r2SCAN predicts that intermetallic Ti$_2$Cu$_3$Al [P6$_3$/mmc] has a log moment slope with log volume of 0.51 and a hydrostatic bulk modulus of 140 GPa.

r²SCAN+rVV10 predicts that intermetallic SrCaNi [P2$_1$/m] has a log moment slope with log volume of 3.72 and a hydrostatic bulk modulus of 20.7 GPa.

r2SCAN predicts that intermetallic CrRu [Cmmm] has a log moment slope with log volume of 3.78 and a hydrostatic bulk modulus of 198 GPa.

r2SCAN gives Sc2FeGeSi [C2/m] a log moment slope with log volume of 1.94 and a hydrostatic bulk modulus of 106 GPa.

r2SCAN predicts that intermetallic MnFeZn$_6$ [P4/mmm] has a log moment slope with log volume of 0.72 and a hydrostatic bulk modulus of 107 GPa.

r2SCAN predicts that intermetallic Ca$_2$YNi$_9$ [R-3m] has a log moment slope with log volume of 1.65 and a hydrostatic bulk modulus of 125 GPa.

r2SCAN gives nickel gallium germanide (Ni$_9$GaGe$_2$) [P4/mmm] a log moment slope with log volume of 1.16 and a hydrostatic bulk modulus of 211 GPa.

r2SCAN predicts that intermetallic CrMn$_2$Rh$_9$ [P4/mmm] has a log moment slope with log volume of 1.17 and a hydrostatic bulk modulus of 224 GPa.

r2SCAN predicts that Mn2Pt6B [Fm-3m] has a log moment slope with log volume of 0.10 and a hydrostatic bulk modulus of 218 GPa.

r²SCAN+rVV10 predicts that europium silver antimonide (EuAgSb) [P6$_3$/mmc] has a log moment slope with log volume of -0.01 and a hydrostatic bulk modulus of 46.1 GPa. As measured, EuAgSb (P63/mmc) has a bulk modulus of 48.9 GPa (hexagonal, Ag site fully occupied, ceramic, ultrasonic sound velocities).

r2SCAN gives intermetallic MnNi$_{14}$Al [P4/mmm] a log moment slope with log volume of 1.03 and a hydrostatic bulk modulus of 200 GPa.

r2SCAN gives yttrium copper silicide (Y$_2$CuSi) [Amm2] a log moment slope with log volume of -3.53 and a hydrostatic bulk modulus of 77.3 GPa.